First-principles data

formula & space group & system & theory & volume [Å³/atom] & observed \\
\hline
Y$_{5}$Sn$_{3}$ & P6$_{3}$/mcm, #193 & - & r²SCAN & 28.6 & volume = 28.03 Å³/atom (diffraction) \\
Al$_{4}$CO$_{4}$ & Cmc2$_{1}$, #36 & +0.5% uniaxial strain parallel to [100] & HSE06 & 12.4 & unstrained Al4CO4 (Cmc21): volume = 12.46 Å³/atom (diffraction) \\
CoNi3 & P-6m2 & +1% biaxial strain in the (0001) plane & CHGNet 0.3.0 (machine-learned potential) & 10.9 & - \\
LiNbTeO$_{6}$ & R3, #146 & - & r²SCAN & 11.3 & - \\
CdHgTe2 & P-4m2 & 1 + 1 superlattice & r2SCAN+D3(BJ)+SOC & 34.5 & - \\
Rb$_{3}$PrO$_{3}$ & Imma, #74 & - & r²SCAN & 23.7 & - \\
Fe$_{2}$Pd$_{7}$ & P$\bar{3}$1m, #162 & - & MACE-MPA-0 (machine-learned potential) & 14.9 & - \\
Gd2AsBr2 & P-3m1 & - & r2SCAN+rVV10 & 28.6 & - \\
SnGe$_{3}$S$_{2}$Se$_{2}$ & R3m, #160 & - & SG4 & 21.2 & - \\
PdAg$_{4}$ & Immm, #71 & - & EAM (force field) & 16.5 & - \\
K2NiF4-type Sr$_{2}$TiO$_{4}$ & - & - & PBE0 & 13.5 & volume = 13.58 Å³/atom (diffraction) \\
LaMgPdGe2 & I-4m2 & - & r²SCAN & 20.3 & - \\
Sc$_{3}$CuAl & Cmcm, #63 & - & r²SCAN & 19.8 & - \\
SrCa4S5 & C2/m & - & PBEsol & 23.2 & - \\
Zr2Rh5Pt & Pbam & - & r²SCAN & 15.3 & - \\
YVS$_{4}$ & P$\bar{1}$, #2 & at a pressure of 1 GPa & PET-OMat-S+D3(BJ) (machine-learned potential) & 22.3 & - \\